We ran r2SCAN on tetragonal ZrTi₂AuN (P4/mmm) and found that its cell volume per atom is 15.2 Å^3/atom.
When orthorhombic CdZn₂SeTe₂ (C222) is calculated with PBEsol, the cell volume per atom is 25.0 Å^3/atom.
We ran PET-MAD-S 1.6 (machine-learned potential) on WCu4 (I4/mmm) and found that its cell volume per atom is 12.4 Å^3/atom.
When NaPaAs2 (R-3m) is calculated with r2SCAN+rVV10, the cell volume per atom is 25.8 Å^3/atom.
When monoclinic Ag₂ZnSiS₄ (Pc) (uniaxial strain ε = +1.5% along [010]) is calculated with HSE06, the cell volume per atom is 21.2 Å^3/atom.
When K4MgS3 (C2221) is calculated with r2SCAN+rVV10, the cell volume per atom is 29.7 Å^3/atom.
We ran BEEF-vdW on tetragonal PtAl₄Sn (P4/mmm) and found that its cell volume per atom is 20.4 Å^3/atom.
When CsClF6 (R-3m) is calculated with SCAN+rVV10, the cell volume per atom is 16.6 Å^3/atom.
We ran r2SCAN+U on Cs2KV3F12 (P-1) and found that its cell volume per atom is 16.8 Å^3/atom.
We ran r2SCAN on monoclinic La₂Co₂Ge (C2/c) and found that its cell volume per atom is 20.5 Å^3/atom.
We ran r2SCAN+D3(BJ) on trigonal InGa₃Te₂S₂ (P3m1) and found that its cell volume per atom is 26.9 Å^3/atom.
When hexagonal HfMn₆Sn₆ (P6/mmm) is calculated with r2SCAN, the cell volume per atom is 18.7 Å^3/atom.
We ran r2SCAN+rVV10 on CaGe5(P2Se6)3 (Pc) and found that its cell volume per atom is 25.0 Å^3/atom.
When monoclinic barium bismuth oxide (C2/m) (uniaxial strain ε = +4.5% along [001]) is calculated with PBEsol, the cell volume per atom is 16.7 Å^3/atom. In the lab, unstrained BaBiO3 (C2/m) shows a volume of 16.35 Å³/atom (diffraction).
We ran r2SCAN+rVV10 on cubic Lu₂ZnS₄ (Fd3̄m) and found that its cell volume per atom is 22.1 Å^3/atom.
When monoclinic Sr₂NpMoO₆ (P2₁/c) is calculated with r2SCAN+U, the cell volume per atom is 14.3 Å^3/atom.
We ran r2SCAN+U+rVV10 on Cu3BrCl3 (P63/m) and found that its cell volume per atom is 24.3 Å^3/atom.
When hexagonal EuAgBi (P6₃mc) is calculated with SevenNet-0 (machine-learned potential), the cell volume per atom is 28.6 Å^3/atom. Experimentally, EuAgBi (P63/mmc) has a volume of 27.94 Å³/atom (diffraction).
We ran optB88-vdW on trigonal SrAg₂S₂ (P3̄m1) and found that its cell volume per atom is 22.4 Å^3/atom.
We ran LDA on argutite (germanium(IV) oxide) ((110)-plane biaxial strain: -1%) and found that its cell volume per atom is 9.2 Å^3/atom. In the lab, unstrained GeO2 (P42/mnm) shows a volume of 9.23 Å³/atom (diffraction).
When trigonal iridium(IV) selenide (P3̄m1) is calculated with r2SCAN, the cell volume per atom is 22.3 Å^3/atom. In experiments on IrSe2 (Pnma), the volume is 19.35 Å³/atom (diffraction).
When MnSb2O6 (P-31m) is calculated with r2SCAN+U, the cell volume per atom is 12.2 Å^3/atom. When it is measured, the volume is 12.16 Å³/atom (298 K, diffraction).
When MnZrF6 (R-3) is calculated with r2SCAN+U, the cell volume per atom is 16.4 Å^3/atom.
When CaCuTe2 (P4/mmm) is calculated with r2SCAN, the cell volume per atom is 27.4 Å^3/atom.
When hexagonal Gd₅Si₃ (P6₃/mcm) is calculated with PET-OMat (a learned potential that was trained on PBE), at its own relaxed structure and not DFT's, the cell volume per atom is 25.2 Å^3/atom. As measured, Gd5Si3 (P63/mcm) has a volume of 25.19 Å³/atom (diffraction).
When orthorhombic PtTe₅ (Cmmm) (under 3 GPa pressure) is calculated with optB88-vdW, the cell volume per atom is 28.5 Å^3/atom.
When tetragonal rubidium hexachlorotechnetate (I4/mmm) is calculated with r2SCAN+rVV10, the cell volume per atom is 26.6 Å^3/atom.
When cubic TiTa₃N₆ (Ia3̄) is calculated with r2SCAN, the cell volume per atom is 11.4 Å^3/atom.
We ran r2SCAN on tetragonal Li₅Ce₅Si₄N₁₂ (P4̄b2) and found that its cell volume per atom is 12.8 Å^3/atom.
When orthorhombic YRh₄Si₂ (Pnma) is calculated with r2SCAN, the cell volume per atom is 14.8 Å^3/atom.
When monoclinic Sr₃CaSn₄O₁₂ (Pm) is calculated with r2SCAN, the cell volume per atom is 13.1 Å^3/atom.
We ran r2SCAN on tetragonal LaPuCd₂As₂O₂ (P4mm) and found that its cell volume per atom is 20.3 Å^3/atom.